[r²SCAN+rVV10] Y2AuTe (Cmcm): electrons per atom (filled shells, Y 4d) = 2.1, band centre from the Fermi level (filled shells, Y 4d) = -2.63 eV, electrons per atom (filled shells, Au 5d) = 9.5, band centre from the Fermi level (filled shells, Au 5d) = -5.03 eV, electrons per atom (filled shells, Te 5s) = 1.6, band centre from the Fermi level (filled shells, Te 5s) = -12.45 eV
[r²SCAN+U] FeGdBa₂O₆ (Fm3̄m): electron density of states mass = 1.1 m_e, effective density of conduction states at 300 K = 2.9e+19 per cm³, distance to the next conduction band of its spin = 0.09 eV, hole mass = 2.5 m_e, hole density of states mass = 4.9 m_e, effective density of valence states at 300 K = 2.7e+20 per cm³
[DFT-HSE06] AlCsGeSe₃ (Cmcm): calculated band gap = 1.29 eV
[DFT-HSE06] CsNiO2 (P41212): calculated least direct gap = 3.13 eV, density = 5.20 g/cm³
[an estimate of Ce³⁺'s light (r²SCAN+U ΔSCF and a learned potential's force constants)] Al₂Sr₃N₄ (Pnna): estimated Stokes shift of Ce³⁺ = 0.22 eV, estimated width of each of Ce³⁺'s two emission bands at 300 K = 190 meV
[r²SCAN+rVV10] Pm-3n Mo3Si(111) on P63/mmc InGaO3(0001) (remark: this method failed a lab check: work of separation): work of separation = 2.37 J/m²
[DFT-PBEsol] AuPd₄Fe (Pmmm), udud magnetic order: mean distance to the nearest neighbour = 2.670 Å
[DFT-r2SCAN] In₃RhSc₆ (P2₁/m): net moment = 0.00 μB/atom
[DFT-r2SCAN] CrTiSr₂O₆ (Fm3̄m), neutral oxygen vacancy, 40-atom supercell, referenced to the pure elements (remark: doubtful: it includes the strain energy of another functional's geometry): defect formation energy = 2.72 eV
[SOGGA11] AlIr₂TaCa (I4̄m2): energy of formation = -0.78 eV/atom
[DFT-HSE06] VMnP₂O₇ (C2): calculated least direct gap = 3.61 eV
[DFT-PBEsol] ZnRuMnMo (F4̄3m): density of states within about 0.2 eV of the Fermi level = 0.789 states/eV per atom, mean Fermi velocity = 2.345 10⁵ m/s, spin polarisation near the Fermi level = -76.66 %, largest spin moment on one atom = 1.046 μB
[DFT-r2SCAN] Ga₂ZnCuLa (I4̄m2): calculated band gap = 0.00 eV
[G0W0 from HSE06] Li₂O (Fm3̄m), geometry optimized with r2SCAN: calculated least direct gap = 9.17 eV
[DFT (LDA)] HfNiP₂ (P4/nmm), aluminum replacing nickel, site fraction 1/8: density of states within about 0.4 eV of the Fermi level = 0.330 states/eV per atom
[optPBE-vdW] TaSc₂LiO₆ (R3), +0.75% isotropic strain within the (0001) plane: energy relative to the unstrained cell = 1.083 meV/atom, mean in-plane stress, positive in tension = 2.245 GPa
[DFT-r2SCAN] CrNb₄Si₃ (I4/mcm): volume = 15.3 Å³/atom
[DFT-r2SCAN] 6H-AlAs: lattice thermal conductivity in its best direction at 300 K by the Boltzmann equation in r2SCAN = 80.95 W/(m K)
[DFT-r2SCAN] Sn₄Sr₃ (Cmcm): electrons per atom (filled shells, Sn 5s) = 1.6, band centre from the Fermi level (filled shells, Sn 5s) = -7.21 eV, electrons per atom (filled shells, Sn 5p) = 3.3, band centre from the Fermi level (filled shells, Sn 5p) = -2.15 eV
[r²SCAN+rVV10] SrPdBi (P63/mmc): interband ε2 (3 eV) = 4.7, interband ε2 (5 eV) = 5.2
[r²SCAN with HSE06 band edges] Sr₂OCN₂ (R3̄m), sulfur replacing nitrogen (remark: further charges may be stable): transition level above valence band (+1/-1) = 2.81 eV, transition level below conduction band (+1/-1) = 2.11 eV
[DFT-HSE06] V₂ScO₆ (P2₁/c), temperature: 300, grain: 50: share of the heat-carrying phonons' scattering that is by four-phonon collisions at 300 K by the Boltzmann equation in HSE06 = 4.3 %, free path beyond which half of the heat is carried at 300 K by the Boltzmann equation in HSE06 = 12.6 nm, share of the lattice thermal conductivity in HSE06 at 300 K that is left in grains of 50 nm = 77.8 %
[DFT-r2SCAN] Zr₂FeLaN₄ (Cmcm): mean Bader basin volume (La) = 18.2 Å³, mean Bader basin volume (Fe) = 9.5 Å³, mean Bader basin volume (Zr) = 11.3 Å³, mean Bader basin volume (N) = 13.2 Å³
[r²SCAN with HSE06 band edges] Cu2CdGeSe4 (Pmn21), Ge on Cu's site, in the growth that favours it most: formation energy with Fermi level at valence band top (charge +3) = 0.79 eV, formation energy with Fermi level at valence band top (charge +2) = 0.71 eV, formation energy with Fermi level at valence band top (charge +1) = 0.78 eV, formation energy with Fermi level at valence band top (charge 0) = 1.71 eV, formation energy with Fermi level at valence band top (charge -1) = 2.78 eV
[r²SCAN+U] ZrTiMoO6 (Pc): mean electron mass = 1.10 m_e
[r²SCAN+rVV10] C₃H₃CuN₂ (P2₁/c): energy of formation = 0.09 eV/atom
[DFT-r2SCAN] V₂AlAcO₈ (P3̄m1): energy above hull = 11 meV/atom, cohesive energy = 6.33 eV/atom, density = 4.76 g/cm³, formation energy with spin-orbit coupling = -3.061 eV/atom
[DFT-r2SCAN] zincblende CdTe, pair made of silver replacing cadmium and phosphorus replacing tellurium: binding energy (positive if they attract) (Ag_Cd(-1) + P_Te(-1) → Ag_Cd–P_Te(-2)) = -0.50 eV
[r²SCAN+rVV10] Cs2Ag2ThSe4 (C2/m), at 300 K: lattice thermal conductivity within one 100 nm grain (a) = 0.88 W/(m K), lattice thermal conductivity within one 100 nm grain (b) = 1.1 W/(m K), lattice thermal conductivity within one 100 nm grain (c) = 0.56 W/(m K)
[DFT-r2SCAN] AlPt₂Li (I4/mmm): calculated band gap with spin-orbit coupling = 0.00 eV
[rMS-RPBEl] Mo₂NbSSe₅, neutral sulfur-on-selenium antisite defect (site 2 of 5) in a sheet, 27 atoms/cell: density of states within about 0.4 eV of the Fermi level = 0.353 states/eV per atom
[DFT-r2SCAN] SnAu₈Sb₆ (P1̄): electrons per atom (filled shells, Au 5d) = 9.7, band centre from the Fermi level (filled shells, Au 5d) = -4.72 eV, electrons per atom (filled shells, Sn 5s) = 1.7, band centre from the Fermi level (filled shells, Sn 5s) = -7.06 eV, electrons per atom (filled shells, Sn 5p) = 2.6, band centre from the Fermi level (filled shells, Sn 5p) = -3.91 eV